Formula & Space group & Case & Method & Remark & Result & measured \\
\hline
LiNb$_3$Cl$_8$ & Cmce & - & r2SCAN & - & electron density of states mass 21 m_e; effective density of conduction states at 300 K 2.5e+21 per cm³; distance to the next conduction band 0.00 eV; hole mass 1.7 m_e; hole density of states mass 1.5 m_e; effective density of valence states at 300 K 4.7e+19 per cm³ & - \\
Cs$_2$PbI$_4$ & C2/m & - & r2SCAN+rVV10 & - & field gradient Vzz (Cs) -2.72 ×10²¹ V/m²; field gradient's asymmetry (Cs) 0.10; quadrupole coupling size (Cs) 0.225 MHz; highest NQR line (Cs) 0.048 MHz; field gradient Vzz (Pb) 5.26 ×10²¹ V/m²; field gradient's asymmetry (Pb) 0.63 & - \\
Ta$_4$BSe$_5$ & C2/m & - & r2SCAN & - & reflectance (450 nm) 39 %; reflectance (550 nm) 47 %; reflectance (633 nm) 46 %; reflectance (650 nm) 46 % & - \\
UHSBr & R3m & - & HSE06 & - & calculated band gap 2.28 eV & - \\
La$_3$Pd$_4$Si$_2$ & C2/m & - & r2SCAN & - & volume 22.0 Å³ per atom & - \\
P63mc CdS(11-20) on P-4m2 AlInP2(100) [zincblende (110)] & - & - & r2SCAN+rVV10 & - & work of separation 0.91 J/m²; shortest distance across 2.15 Å; interface dipole -0.35 eV & - \\
Ti5Co4Ga & P4/mmm & - & r2SCAN & - & energy of formation -0.42 eV per atom & - \\
Zr$_6$RuPd & I4/mmm & - & r2SCAN & - & field gradient Vzz (Ru) -6.95 ×10²¹ V/m²; field gradient's asymmetry (Ru) 0.00; quadrupole coupling size (Ru) 77.3 MHz; highest NQR line (Ru) 23.2 MHz; field gradient Vzz (Pd) -2.72 ×10²¹ V/m²; field gradient's asymmetry (Pd) 0.00 & - \\
LaAgMg4In & P4/mmm & - & HSE06 & doubtful: the cell and its end members may not have kept one structure & energy of mixing from LaAgIn5 and LaAgMg5 in the P4/mmm structure -103.0 meV/atom & - \\
Ta$_2$TiMoSi$_4$ & Pmm2 & -1% uniaxial strain along [010] & PBEsol & - & volume 15.1 Å³ per atom & - \\
MgZn$_2$(AsO$_4$)$_2$ & P2$_1$/c & F$_{\mathrm{O}}$ defect, site 4e at 0.28 0.64 0.46 & r2SCAN with HSE06 band edges & - & zero phonon line (hole capture at charge -1) 3.24 eV; relaxation energy (hole capture at charge -1) 1.48 eV; mean phonon energy (hole capture at charge -1) 47 meV; lower bound on the Huang Rhys factor (hole capture at charge -1) 31.6; classical barrier to nonradiative capture (hole capture at charge -1) 0.53 eV; emission peak if radiative (hole capture at charge -1) 1.77 eV & - \\
K$_6$MnSe$_4$ & P6$_3$mc & - & r2SCAN+rVV10 & - & electrons per atom (filled shells, K 3p) 6.0; band centre from the valence band top (filled shells, K 3p) -13.82 eV; electrons per atom (filled shells, Mn 3d) 5.4; band centre from the valence band top (filled shells, Mn 3d) -2.24 eV; electrons per atom (filled shells, Se 4p) 5.3; band centre from the valence band top (filled shells, Se 4p) -1.29 eV & - \\
InGa2Al3N6 & P3m1 & - & PBEsol & without LO-TO splitting & top optical phonon 812 cm⁻¹ & - \\
Cs2TlInSb2 & C2/c & - & HSE06 & - & calculated band gap 0.18 eV & - \\
HgAlICl4 & C2/m & - & r2SCAN+rVV10 & - & mean Bader charge (Hg) 0.69 e; mean Bader charge (Al) 2.46 e; mean Bader charge (I) -0.08 e; mean Bader charge (Cl) -0.77 e & - \\
LuAuGe & P63mc & - & r2SCAN & metallic, and in good metals electrons carry most of the heat & bulk over shear modulus 2.17; longitudinal sound speed 3.74 km/s; transverse sound speed 2.00 km/s; mean sound speed 2.23 km/s; Debye temperature 245 K; minimum lattice thermal conductivity 0.59 W/(m K) & Debye temperature = 247 K (calorimetric, T^3 term of the low-temperature specific heat) \\
Ba3YSb3 & C2/c & - & r2SCAN and r2SCAN+rVV10 & - & electronic permittivity 10.5; ionic permittivity 9.31; refractive index 3.25; birefringence 0.311; reflectance below the gap 0.280; electronic polarisability 49.1 Å³ per formula unit & - \\
monoclinic RbCuZrTe₃ & P2₁/m, #11 & - & r2SCAN+rVV10 & - & energy above hull 0.0 meV/atom; cohesive energy 4.02 eV/atom; density 5.53 g/cm³; formation energy with spin-orbit coupling -0.940 eV/atom & - \\
Tl$_2$Pb$_3$PaSe$_6$ & C2/m & - & r2SCAN+rVV10 & - & net moment 0.08 μB per atom & - \\
Tl$_3$Tm$_2$SbS$_6$ & C2/m & - & r2SCAN+rVV10 & - & hole mass (at 6° from the normal to the ab plane) 0.34 m_e; hole mass (across that direction) 0.67 m_e & - \\
CaIrSiN & P4/nmm & - & r2SCAN & - & energy of formation -1.17 eV per atom & - \\
La$_3$Rh$_2$IrSn$_3$ & P$\bar{6}$2m & - & r2SCAN & - & unscreened plasma energy of free electrons 2.73 eV; lowest plasmon 13.34 eV; sunlight absorbed by an opaque piece 50 %; daylight through a 10 nm film 23 %; width of hyperbolic range 0.00 eV; mean interband ε2 from 800 to 2500 nm 21 & - \\
CoRu3 & P-6m2 & - & r2SCAN & - & largest atomic moment 1.82 μB; magnetisation 0.37 T; size of the spin polarisation at Fermi level 15 %; lead of parallel spins over the best other order 22 meV per magnetic atom & - \\
Be$_2$PoTe & I$\bar{4}$2d & H$_{\mathrm{i}}$ defect & r2SCAN, against HSE06's band edges & - & defect's donor level, below the conduction-band bottom 1.83 eV; defect's acceptor level, above the valence-band top 0.54 eV; defect's deepest level, from the nearer band edge 0.54 eV; formation energy of interstitial H⁺ at the valence-band top 1.63 eV & - \\
Y2Ir3ZnSi4 & P-4m2 & - & r2SCAN & - & permittivity at 633 nm (ε1) -6.4; permittivity at 633 nm (ε2) 14 & - \\
HfO$_2$–crystalline RhTa interface, with 4.5 interfacial O atoms per nm² & - & - & r2SCAN with HSE06 band edges & a learned potential made the glass; doubtful & hole barrier 3.448 eV & - \\
LiAc2IrO6 & P21/c & - & r2SCAN & - & net moment 0.20 μB per atom & - \\
Mg$_3$Ga$_2$Se$_6$(10$\bar{1}$1) & R3 & - & r2SCAN & - & surface energy 0.51 J/m² & - \\
AlBN$_2$ & P3m1 & Si$_{\mathrm{B}}$ defect, 1 in 9 & r2SCAN & - & calculated widest gap near the Fermi level 2.639 eV; calculated gap between filled and empty levels 1.173 eV & - \\
Ca$_2$Pt$_2$Ga & C2/c & - & r2SCAN & - & rms displacement along one axis at 298 K (Ca) 0.097 Å; rms displacement along one axis at 298 K (Pt) 0.085 Å; rms displacement along one axis at 298 K (Ga) 0.092 Å & - \\
LaY3In2 & Pmc21 & (110) surface, 4.7 Å film & BEEF-vdW & - & work function 3.52 eV & - \\
SrMgSi2P4 & I-4 & (110) surface, ending in P over SrSi, from the bulk band edges & HSE06 & - & surface ionization energy 4.17 eV & - \\